Computed values

formula, space group, measured, functional, result
orthorhombic Sc₄PdGe₃, "Pmm2, No. 25", -, r2SCAN, Pd-site V_zz 8.26 ×10²¹ V/m²; (V_xx − V_yy)/V_zz at the Pd site 0.66; absolute value of the nuclear quadrupole coupling constant of palladium 132 MHz; highest nuclear quadrupole resonance frequency of palladium 36.9 MHz
hexagonal Ti₆Sb₂P, "P6̄2m, No. 189", -, r2SCAN, Sb-site V_zz 3.99 ×10²¹ V/m²; (V_xx − V_yy)/V_zz at the Sb site 0.00; absolute value of the nuclear quadrupole coupling constant of antimony 52.3 MHz; highest nuclear quadrupole resonance frequency of antimony 15.7 MHz; P-site V_zz -2.09 ×10²¹ V/m²; (V_xx − V_yy)/V_zz at the P site 0.00
cubic BaPdZn, "P2₁3, No. 198", -, r2SCAN, Ba-site V_zz -0.64 ×10²¹ V/m²; (V_xx − V_yy)/V_zz at the Ba site 0.00; absolute value of the nuclear quadrupole coupling constant of barium 3.63 MHz; highest nuclear quadrupole resonance frequency of barium 1.81 MHz; Pd-site V_zz 9.28 ×10²¹ V/m²; (V_xx − V_yy)/V_zz at the Pd site 0.00
triclinic AgBiVO₅, "P1̄, No. 2", -, r2SCAN, V-site V_zz -1.80 ×10²¹ V/m²; (V_xx − V_yy)/V_zz at the V site 0.44; absolute value of the nuclear quadrupole coupling constant of vanadium 2.26 MHz; highest nuclear quadrupole resonance frequency of vanadium 0.475 MHz
monoclinic LiTl₂UCl₆, "P2₁/c, No. 14", -, r2SCAN+U, Li-site V_zz -0.012 ×10²¹ V/m²; (V_xx − V_yy)/V_zz at the Li site 0.54; absolute value of the nuclear quadrupole coupling constant of lithium 0.011 MHz; highest nuclear quadrupole resonance frequency of lithium 0.006 MHz; Tl-site V_zz -3.59 ×10²¹ V/m²; (V_xx − V_yy)/V_zz at the Tl site 0.41
monoclinic Rb₃ZrSe₃, "C2/m, No. 12", -, r2SCAN+rVV10, Zr-site V_zz -8.98 ×10²¹ V/m²; (V_xx − V_yy)/V_zz at the Zr site 0.71; absolute value of the nuclear quadrupole coupling constant of zirconium 38.2 MHz; highest nuclear quadrupole resonance frequency of zirconium 10.6 MHz
tetragonal BaMgAl, "I4/mmm, No. 139", -, r2SCAN, Ba-site V_zz 1.40 ×10²¹ V/m²; (V_xx − V_yy)/V_zz at the Ba site 0.00; absolute value of the nuclear quadrupole coupling constant of barium 7.99 MHz; highest nuclear quadrupole resonance frequency of barium 4.00 MHz; Mg-site V_zz 1.39 ×10²¹ V/m²; (V_xx − V_yy)/V_zz at the Mg site 0.69
KHg2RhCl8, P-1, -, r2SCAN+rVV10, K-site V_zz 1.65 ×10²¹ V/m²; (V_xx − V_yy)/V_zz at the K site 0.26; absolute value of the nuclear quadrupole coupling constant of potassium 2.41 MHz; highest nuclear quadrupole resonance frequency of potassium 1.22 MHz; Rh-site V_zz -2.66 ×10²¹ V/m²; (V_xx − V_yy)/V_zz at the Rh site 0.73
MoS2, P-6m2, "MoS2 (P63/mmc): field gradient asymmetry = 0.01 (for Mo, by magic-angle-spinning NMR, on a powder), quadrupole coupling = 3.61 MHz (for Mo, for ⁹⁵Mo, by magic-angle-spinning NMR, on a powder)", r2SCAN+rVV10, Mo-site V_zz -7.66 ×10²¹ V/m²; (V_xx − V_yy)/V_zz at the Mo site 0.00; absolute value of the nuclear quadrupole coupling constant of molybdenum 4.08 MHz; highest nuclear quadrupole resonance frequency of molybdenum 1.22 MHz; S-site V_zz -5.67 ×10²¹ V/m²; (V_xx − V_yy)/V_zz at the S site 0.00
Bi6MgO4(AsO4)4, P-1, -, r2SCAN, Mg-site V_zz 2.18 ×10²¹ V/m²; (V_xx − V_yy)/V_zz at the Mg site 0.74; absolute value of the nuclear quadrupole coupling constant of magnesium 10.5 MHz; highest nuclear quadrupole resonance frequency of magnesium 2.90 MHz
rhombohedral BaZnF₆, "R3̄m, No. 166", -, r2SCAN, Ba-site V_zz -1.82 ×10²¹ V/m²; (V_xx − V_yy)/V_zz at the Ba site 0.00; absolute value of the nuclear quadrupole coupling constant of barium 10.4 MHz; highest nuclear quadrupole resonance frequency of barium 5.20 MHz; Zn-site V_zz -0.47 ×10²¹ V/m²; (V_xx − V_yy)/V_zz at the Zn site 0.00
monoclinic Sr₄RhPt, "C2/c, No. 15", -, r2SCAN, Rh-site V_zz -5.95 ×10²¹ V/m²; (V_xx − V_yy)/V_zz at the Rh site 0.81